DFT results

Crystal  Space group  Case  Theory  Result  observed
W2MoS3Se3  Cm  -0.8% equibiaxial strain in (001)  optB88-vdW  volume 19.8 Å³ per atom  -
ordered Sn0.25Si1.25Ge0.5C  P3m1  -  GFN1-xTB (tight binding)  density of states within about 0.4 eV of the Fermi level 0.118 states/eV per atom  -
DyPd2Sb  P63/mmc  -  GGA-PBE  formation energy -0.88 eV per atom  -
Li4SrP2  R-3m  -  the RPA on the volume (on PBEsol's orbitals)  volume by the RPA 17.57 Å³ per atom  -
BaAgP  P63/mmc  -  GGA-PBEsol  volume 25.0 Å³ per atom  volume = 25.76 Å³/atom (diffraction)
PdSbTe  P213  -  r2SCAN+rVV10  density 8.31 g/cm³; energy above competing phases -33 meV/atom; cohesive energy 3.63 eV/atom; states at Fermi level 0.44 per eV per atom  -
Zr6PbBi  Pm-3  -  PBEsol with the coupling to phonons  Sommerfeld coefficient γ 61.24 mJ/(mol K²)  -
LaBi2O4I  P4/mmm  -  r2SCAN+rVV10  lowest optical vibration at Γ 56 cm⁻¹; highest vibration at Γ, with the longitudinal shift 512 cm⁻¹; mean frequency of the polar vibrations 81 cm⁻¹  -
ordered In0.5Al0.5Sb  Cm  +0.5% equibiaxial strain in (100)  GGA-PBE  density of states within about 0.2 eV of the Fermi level 0.442 states/eV per atom; energy relative to the unstrained cell 0.228 meV/atom; mean in-plane stress, positive in tension 0.445 GPa  -
rock-salt SrTe  Fm-3m  -1.2% equibiaxial strain in (110)  GGA-PBEsol  Poisson's ratio (Hill average) 0.253; longitudinal speed of sound in a polycrystal 3.682 km/s; transverse speed of sound in a polycrystal 2.117 km/s; elastic Debye temperature 213.1 K  -
ScAgSe2  P-3m1  +1.5% biaxial strain in the (0001) plane  GW (G0W0@PBEsol)  computed smallest direct gap 2.035 eV  -
Mn2CoSb  Imm2  -  r2SCAN meta-GGA  largest atomic moment 3.73 μB; magnetisation 0.00 T; size of the spin polarisation at Fermi level 0.0 %; lead of parallel spins over the best other order -15 meV per magnetic atom  Mn2CoSb (F-43m): saturation moment per atom = 0.98 μB (polycrystal, 5 K, SQUID)
LiMnP2O7  C2  -  r2SCAN+U  volume 10.6 Å³ per atom  LiMnP2O7 (P21): volume = 11.58 Å³/atom (diffraction)
LaCo2Pt3  Pmma  -  r2SCAN meta-GGA  largest atomic moment 1.94 μB; size of the spin polarisation at Fermi level 33 %  -
Si-II  -  -  PET-OMAD-S (machine-learned potential)  elastic constant C44 56.48 GPa; Poisson's ratio (Hill average) 0.318; longitudinal speed of sound in a polycrystal 7.474 km/s; transverse speed of sound in a polycrystal 3.860 km/s; elastic Debye temperature 521.2 K  Si (Fd-3m): Poisson's ratio = 0.22 (polycrystal, polysilicon), longitudinal speed of sound = 8429 m/s, transverse speed of sound = 5.39 km/s (single crystal), Debye temperature = 658 K (value at 0 K)
LaH2  P63mc  -  r2SCAN+rVV10  magnetic moment 0.24 μB per atom  -
BeCl2  P3121  -  r2SCAN meta-GGA  electron effective mass 0.44 electron masses  -
SrAs2O6  P-31m  -  GGA-PBEsol  density 4.894 g/cm³; mean distance to the nearest neighbour 1.927 Å; lattice constant a 4.902 Å; lattice constant c 5.436 Å; mean distance from the As site to its 6 nearest neighbours 1.854 Å  a = 4.85, c = 5.41 Å (PbSb2O6 type)
Zn2GaTe2Cl3  C2  -  r2SCAN+rVV10  Fröhlich coupling α of the electrons 1.24; binding of the electrons' large polaron 32.9 meV; mean energy of the longitudinal polar phonons 26 meV; static permittivity behind the polarons 7.3  -
Ag  C2/m  -2.4% equibiaxial strain in (001)  GGA-PBE  density of states within about 0.2 eV of the Fermi level 0.272 states/eV per atom; mean Fermi velocity 14.01 10⁵ m/s; energy relative to the unstrained cell 7.062 meV/atom; mean in-plane stress, positive in tension -2.498 GPa  -
oxygen-bridged dimer NC–Si–O–Si(NH)–Cl at an applied strain of +1.5%  -  -  r2SCAN ΔSCF with a full core hole  N 1s shift -0.85 eV; Si 2p shift of the right atom 1.77 eV  -
CeTcSi2  P-1  -  GGA-PBE  largest atomic moment 0.36 μB; magnetisation 0.05 T; size of the spin polarisation at Fermi level 29 %; lead of parallel spins over the best other order 0.0 meV per magnetic atom  -
YMg3Al5Si3N12  P1  -  r2SCAN, for one domain at 0 K  size of the longitudinal piezoelectric coefficient d along c 7.5 pC/N  -
ordered HfS0.5Se1.5  P3m1  -1% equibiaxial strain in (0001)  PBE+D3(BJ)  lowest optical phonon at the zone centre (negative if imaginary) 24.07 cm⁻¹  -
Cs2HgCoCl6  I4/mmm  -  r2SCAN+rVV10  magnetic moment 0.00 μB per atom  -
Nb6AlSiC4  P-6m2  -  r2SCAN+rVV10  density of states within about 0.4 eV of the Fermi level 0.352 states/eV per atom  -
RuRh  P4/mmm  -  optB86b-vdW  density of states within about 0.4 eV of the Fermi level 1.127 states/eV per atom  -
LiLu3O5  P-3  -  HSE06 hybrid DFT  computed least direct gap 5.88 eV; density 8.74 g/cm³; energy above competing phases 63 meV/atom  -
Ti4MoSb  Cmmm  -  r2SCAN meta-GGA  volume 17.1 Å³ per atom  -
AgCuF4  P21/c  -  r2SCAN meta-GGA  density 5.52 g/cm³; energy above competing phases 15 meV/atom; cohesive energy 3.29 eV/atom  -
Ba2AgO2Cl  R-3m  -  HSE06 hybrid DFT  computed band gap 4.03 eV  -
TiAgAl2  P4/mmm  -  r2SCAN meta-GGA  density of states within about 0.2 eV of the Fermi level 0.464 states/eV per atom; mean Fermi velocity 4.826 10⁵ m/s; shear modulus (Hill average) 66.46 GPa; Young's modulus (Hill average) 168.1 GPa; elastic constant C11 192.4 GPa; elastic constant C12 79.66 GPa  -